First-principles data

r²SCAN run on TiZr2Br6 (space group Cm) (remark: or more) finished: hole effective mass in the heaviest direction = 50 m0
r²SCAN run on orthorhombic Cu2BaSe2 finished: density = 6.47 g/cc, energy above the convex hull of competing phases = 1 meV per atom, cohesive energy = 4.03 eV atom⁻¹
revPBE run on MgTe2 (space group Pa-3), on the lattice of RuTe2 finished: computed lowest direct band-gap energy E_dir = 0.287 eV
r2SCAN+rVV10 run on Cs3ZnCl5 (space group I4/mcm) finished: self-trapped hole level depth = 2.36 eV, STH binding energy = 0.74 eV
r2SCAN+rVV10 run on VN2Br2 (space group Immm) finished: net magnetization = 0.00 μ_B/atom
r²SCAN run on LuYV2O8 (space group I-4m2) finished: density = 5.25 g/cc, energy above the convex hull of competing phases = 2 meV per atom, cohesive energy = 6.65 eV atom⁻¹
r²SCAN run on MoVRbO6 (space group Cc) finished: electronic part of the relative permittivity (εel) = 4.88, lowest optic-mode frequency ω_opt,min = 49 1/cm, top of the phonon spectrum at Γ with the LO–TO correction applied = 947 1/cm, greatest of the three principal refractive indices = 2.29, largest principal value of Z*(Mo) = 9.70 e
LDA run on Bi2Mg2Ca (space group P-3m1), external pressure of 4 GPa finished: electron effective mass = 0.29 m0
r2SCAN, for the best-conducting or the mean polarisation run on Bi4Ba3I2 (space group I4/mmm) (remark: above a zero of ε1 at 3.01 eV that is too damped to count) finished: Epl of the lowest plasmon mode (best-conducting or average polarization) = 11.47 eV
PBEsol+DMFT at 600 K, paramagnetic run on α-Mn2O3 (space group Ia-3), double counting: following, kelvin: 600 finished: Eg (DMFT, paramagnetic) = 0.6 eV, largest long-lived local moment of the paramagnet along a single axis from dynamical mean-field theory = 3.9 Bohr magnetons, highest DMFT-calculated instantaneous local moment along the quantization axis = 4.01 Bohr magnetons [measured: Mn2O3 (Ia-3): band gap = 1.4 eV (film, optical absorptance)]
r²SCAN run on CoTa2ScB4 (space group Immm) finished: density = 9.18 g/cc, cohesive energy = 6.65 eV atom⁻¹, N(EF) = 0.37 per eV per atom
HSE06 run on RbTl2InF6 (space group R-3) finished: atomic volume = 20.6 A^3/atom